First-principles data

According to r2SCAN meta-GGA, LaSiI (P-3m1) has a magnetization M of 0.0 μB per atom.
At the r²SCAN, harmonic level, Cs2KTiF6 (I4/mmm) shows a lowest Γ-point optical phonon frequency (r2SCAN, negative if imaginary) of 56 cm^-1, a r2SCAN maximum zone-center phonon frequency without the nonanalytic correction of 524 cm^-1, an ω_min at cell-doubling q-points (r2SCAN, negative if imaginary) of 33 cm^-1, a frequency of the most unstable phonon mode from r2SCAN (negative, or 0 if all modes are stable) of 0 cm^-1, an upper limit of the r2SCAN phonon spectrum of 546 cm^-1 and a mode-averaged phonon frequency ω_avg from the r2SCAN meta-GGA of 193 cm^-1.
At the GW (G₀W₀@PBEsol) level, AlN (aluminum nitride) (-2.25% uniaxial strain along [11-20], other dimensions held) shows a calculated E_gap of 6.0 eV. As measured, unstrained AlN (wurtzite, P63mc) has a band gap of 6.2 eV (300 K, direct).
According to r2SCAN meta-GGA, CaTlIn (P6₃mc, no. 186) has a heat of formation of -0.5 eV/atom.
According to BLYP, rock-salt TiN (Fm-3m) has an electronic density of states near the Fermi level (within about 0.2 eV) of 0.459 states/eV per atom, a Fermi velocity averaged over the Fermi surface of 6.567 10⁵ m/s, a Hill shear modulus of 172.7 GPa, a Young's modulus (Voigt–Reuss–Hill average) of 424.5 GPa, a second-order elastic constant C11 of 517.2 GPa and a second-order elastic constant C12 of 132.7 GPa. In the lab, TiN (Fm-3m) shows a shear modulus of 173 GPa (Brillouin scattering), a Young's modulus of 440 GPa, a C11 of 625 GPa (cubic) and a C12 of 165 GPa (cubic).
At the r2SCAN meta-GGA level, Ni₄ZnGaP₂ (Pm, no. 6) (no spin) shows a density of 7.30 g cm⁻³, an atomisation energy per atom of 4.13 eV/atom and a DOS at EF of 0.29 per eV per atom.
At the PET-MAD-S 1.6 (machine-learned potential) level, CaBe₂Sb₂ (P3̄m1, no. 164) shows a lowest optical-branch frequency at the BZ center (negative for an imaginary mode) of 41.89 cm^-1.
According to WC, bcc lithium metal has an electronic density of states near the Fermi level (within about 0.2 eV) of 0.473 states/eV per atom, a Fermi velocity averaged over the Fermi surface of 8.474 10⁵ m/s, an orientationally averaged unscreened plasma frequency of 6.760 eV and a direction-averaged ρλ of 9.389 10⁻¹⁶ Ω m². In the lab, Li (Im-3m) shows a plasma energy of 6.4 eV (Drude fit to optical data).
According to r²SCANh, BaCuSF (barium copper sulfur fluoride) (Cmcm, no. 63) has a magnetization M of 0.0 μB per atom.
According to r2SCAN meta-GGA, CaCCl (C2/m) has a volume per atom of 22 Å³ per atom.
According to r²SCAN fit to orders, KCrI₃ (Pnma, no. 62) has a magnon bandwidth W from a fit to the energies of magnetic configurations of 85 meV, a Curie-Weiss temperature from energy mapping of 329 K and a magnon stiffness by total-energy mapping analysis of 208 meV Å².
According to r2SCAN meta-GGA, PtAl₄ (I4/mmm, no. 139) has a lowest optical-branch frequency at the BZ center (negative for an imaginary mode) of 79.53 cm^-1.
At the r²SCAN+rVV10 level, NaLaSn₂S₄ (I4̄m2, no. 119) shows a heat of formation of -1.3 eV/atom.
At the r²SCANh level, Li₃ZnAlS₄ (Pc, no. 7) shows a heat of formation of -1.4 eV/atom.
According to r2SCAN meta-GGA, inverse Heusler Fe₂RuGe has a transport spin polarisation Pt of 37 %, a ħω_p (minimum over directions) of 4.94 eV, a largest principal plasma frequency of 4.94 eV, a resistivity–mean free path product of 10.5 10⁻¹⁶ Ω m², a minimum ρλ over the transport axes of 10.5 10⁻¹⁶ Ω m² and a ρλ along the worst axis of 10.5 10⁻¹⁶ Ω m².
According to GGA-PBE, LiPd (P6̄m2, no. 187) has an electronic density of states near the Fermi level (within about 0.2 eV) of 0.300 states/eV per atom, a Fermi velocity averaged over the Fermi surface of 7.648 10⁵ m/s, an orientationally averaged unscreened plasma frequency of 6.029 eV, an ωp (basal plane) of 6.964 eV, a c-axis Drude plasma frequency of 3.470 eV and a direction-averaged ρλ of 12.48 10⁻¹⁶ Ω m².
At the r2SCAN meta-GGA level, CsAs₃F₁₀ (Cm, no. 8) shows a density of 3.25 g cm⁻³, a decomposition energy ΔEd (compound minus competing phases) of 40 meV/atom and an atomisation energy per atom of 3.67 eV/atom.
According to r2SCAN meta-GGA, Li₇Hg (Fm3̄m, no. 225) has a density of 2.81 g cm⁻³ and an atomisation energy per atom of 1.56 eV/atom.
According to r²SCAN with the coupling to phonons, LuYRh₂ (P4/mmm, no. 123) has a γ (r2SCAN) of 3.99 mJ/(mol K²).
According to GLLB-SC, Zn2STe (R3m) (-1.5% uniaxial strain along [0001]) has a hole effective mass (harmonic mean over directions) of 0.256 mₑ.
According to Stillinger-Weber (force field), ordered Cd₀.₂Hg₀.₈S (R3m, no. 160) (-2.4% biaxial strain in the (0001) plane, other dimensions held) has an energy relative to the unstrained structure of 14.55 meV/atom and a mean in-plane stress σ∥ (positive = tensile) of -4.042 GPa.
At the GGA-PBE level, PbGeO₄ (I4₁md, no. 109) shows a volume per atom of 12 Å³ per atom.
According to LDA (VWN), the (0001) surface of Ge (P63/mmc) (5.0 Å film) has an electronic density of states near the Fermi level (within about 0.2 eV) of 0.321 states/eV per atom.
At the PBEsol+DMFT at 600 K level, CaAcV₂O₆ (Imm2, no. 44) (double counting: following, kelvin: 600) shows a proportion of states on the magnetic ions at the poorer edge of the DMFT band gap, defined as 0 if the gap is absent or set by a broad band of 0.0 %.
According to HSE06 hybrid DFT, CsRbCoH₅ (P2₁/m, no. 11) has a calculated minimum direct band gap of 3.28 eV.
At the PET-MAD-S 1.6+D3(BJ) (machine-learned potential) level, a sheet of Bi3SbTe6 (Pm) (1 layer) shows a cleavage energy Ecl of 0.3 J m-2.
According to r²SCAN+U, LiNiO₂ (lithium nickelate) (C2/m, no. 12) has a density of 4.94 g cm⁻³, a decomposition energy ΔEd (compound minus competing phases) of 37 meV/atom and a DOS at EF of 0.08 per eV per atom. When LiNiO2 (layered, R-3m) is measured, the density is 4.7 g/cm³.
At the r2SCAN meta-GGA level, K₂LiNbO₄ (I4̄, no. 82) shows a volume per atom of 16 Å³ per atom.
At the DFT-LDA level, KI (potassium iodide) (Fm3̄m, no. 225) shows an incompressibility of 16 GPa. As measured, KI (Fm-3m) has a bulk modulus of 12.7 GPa (4.2 K).
At the r2SCAN meta-GGA level, Pu2O3 (P-3m1) (remark: the magnetic order is undecided) shows a maximum local magnetic moment of 4.28 Bohr magnetons, a saturation magnetization of 0.00 T and an energy gain of the FM state over the most stable alternative spin configuration of 0.0 meV per magnetic atom. When it is measured, the ordered moment is 0.85 μB (β, hexagonal La2O3 type, for Pu).
According to HSE06 hybrid DFT, VO (vanadium monoxide) (Cmcm, no. 63) has a calculated minimum direct band gap of 3.37 eV.
According to r²SCAN+rVV10, TlCu3O4 (Fm-3m) has a magnetization M of 0.0 μB per atom.